First-principles data

Calculations on Fm-3m VN (100) with a Pm-3m HoHg (100) overlayer with r2SCAN+rVV10 yield an ideal work of separation (W_sep) of 2.70 J/m², a minimum interfacial distance of 2.23 Å and a contact potential of -0.23 eV.
Calculations on V3O7 [Pmmn] with r2SCAN+U+rVV10 yield an E_hull of 43 meV per atom and a theoretical density of 3.65 g/cm^3. Measurements on V3O7 (C2/c) find a density of 3.61 g/cm³.
Calculations on hexagonal FrCa(CO3)F [P-62m] with r²SCAN yield an electron density-of-states effective mass of 0.49 m_e, an effective density of states at the conduction band edge at 300 K of 8.7e+18 cm^-3, a splitting between the lowest and second-lowest conduction bands of 0.63 eV, an effective hole mass of 7.8 m_e, a hole DOS effective mass of 6.0 m_e and a VB effective density of states at 300 K of 3.7e+20 cm^-3.
Calculations on MnPaSeS2 [P21/m] with r²SCAN yield a mean Bader basin volume V_Bader of Mn of 12.0 Å^3, a mean Bader basin volume V_Bader of Pa of 19.8 Å^3, a mean Bader basin volume V_Bader of Se of 29.2 Å^3 and a mean Bader basin volume V_Bader of S of 24.6 Å^3.
Calculations on hcp cadmium metal [P63/mmc] (-0.75% uniaxial strain along [11-20]) with rSCAN yield an atomic volume of 22 Å³/atom. Measurements on unstrained Cd (P63/mmc) find a volume of 21.59 Å³/atom (diffraction).
Calculations on monoclinic Na3VCl6 [C2] with HSE yield a calculated E_gap of 3.0 eV.
With HSE, we obtain for Al on the Te site in triclinic Te2O3F2 [P-1] (site 2i at 0.12 0.4 0.22) (remark: further charges may be stable) an E(0/-1) - E_VBM of 1.09 eV and an E_CBM - E(0/-1) of 3.57 eV.
With r2SCAN + spin-orbit coupling, we obtain for monoclinic Na3Bi2ScO6 [C2/m] a SOC-induced valence-band spin splitting of 0.00 meV, a valence-band spin-splitting constant of 0.00 eV Å, a spin splitting of the conduction band of 0.00 meV and a linear spin-splitting coefficient of the conduction band of 0.00 eV Å.
With MACE-MPA-0 (machine-learned potential), we obtain for cubic IrRhZnGa [F-43m] (+1.5% biaxial strain in the (110) plane) a minimum optical phonon frequency ω_min at the Γ point (imaginary modes negative) of 144.4 1/cm.
With r²SCAN, we obtain for CoIr2Si4 [C2/m] a formation energy of -0.5 eV per atom.
With DD-RSH-CAM with spin-orbit coupling, we obtain for CsMg(BF4)3 [R-3] a calculated E_gap of 15.4 eV.
Calculations on Pm-3m Ca3SnO (110)/I4/mcm SrS2 (112) with r2SCAN+rVV10 with HSE06 band edges yield a valence band step from SrS2 to Ca3SnO of 1.77 eV and a conduction band step from SrS2 to Ca3SnO of -0.370 eV.
With HSE, we obtain for trigonal NiCuSb2 [P-3m1] (-2% biaxial strain in the (11-20) plane) (remark: without LO-TO splitting) a highest Γ-point phonon frequency of 247 1/cm.
Calculations on In on the Mn site in tetragonal Sr2MnS2F2 [P-4m2] (1 in 4) with optB88-vdW (remark: doubtful: it includes the strain energy of another functional's geometry) yield a substitutional energy of 1.1 eV.
With r²SCAN, we obtain for tetragonal EuRh2Ge2 [I4/mmm] a mean Bader charge on europium atoms of 1.40 e, a mean Bader charge on rhodium atoms of -0.61 e and a mean Bader charge on germanium atoms of -0.09 e.
With HSE, we obtain for fluorite-type PtSn2 [Fm-3m] a formation energy of -0.5 eV per atom.
With r²SCAN, we obtain for tetragonal Pd2PtSb [P4/mmm] a number of 5p electrons per antimony atom in filled states of 3.1 and a DOS-weighted average of E − EF over occupied Sb 5p states of -5.39 eV.
Calculations on tetragonal MgWC2 [I-42d] with HSE yield a formation energy of 0.4 eV per atom.
With r²SCAN, we obtain for NdNiP [P63/mmc] an energy below which phonons contribute half of the electrical resistivity at 77 K of 14 meV.
With r2SCAN shifted to the HSE06 gap, we obtain for RbCuCl3 [C2/c] a static refractive index n(0) of 1.78, an ion-clamped dielectric constant of 3.17, a n at 589 nm of 1.85, a long-wavelength birefringence of 0.133, a 589 nm birefringence of 0.185 and an Abbe's number of 9.6.
With r²SCAN, we obtain for tetragonal BaNd2BeO5 [I4/mcm] (remark: 4f moments left out) a total magnetic moment per atom of 0.0 μB per atom.
Calculations on monoclinic Sr2MoO5 [C2] with r²SCAN yield an atomic volume of 17 Å³/atom.
Calculations on rhombohedral LaNi3 [R-3m] with r²SCAN yield a number of 5d electrons per lanthanum atom in filled states of 2.3, a DOS-weighted average of E − EF over occupied La 5d states of -2.63 eV, a number of 4f electrons per lanthanum atom in filled states of 0.2, a DOS-weighted average of E − EF over occupied La 4f states of -1.89 eV, a number of 3d electrons per nickel atom in filled states of 8.8 and a DOS-weighted average of E − EF over occupied Ni 3d states of -1.93 eV.
Calculations on tetragonal ZrRuAl5 [P4/mmm] with r²SCAN yield an interband part of Im ε(ω) at a photon energy of 0.5 eV of 44, an interband part of Im ε(ω) at a photon energy of 0.75 eV of 17, an interband part of Im ε(ω) at a photon energy of 1 eV of 12, an interband part of Im ε(ω) at a photon energy of 1.25 eV of 14, an interband part of Im ε(ω) at a photon energy of 1.5 eV of 13 and an interband part of Im ε(ω) at a photon energy of 2 eV of 19.